Computed values

Compound & Symmetry & Functional & net spin moment [μB per atom] & observed \\
\hline
PuCI & C2/m & r2SCAN+rVV10 & 0.00 & - \\
Zr$_{5}$Co$_{2}$Ge & I4/mcm & r²SCAN & 0.00 & - \\
Co$_{4}$NiAu & P4/mmm & PBEsol & 1.21 & - \\
L12 Pd3Fe & Pm-3m & TM & 1.09 & saturation moment per atom 1.1 μB (magnetic induction) \\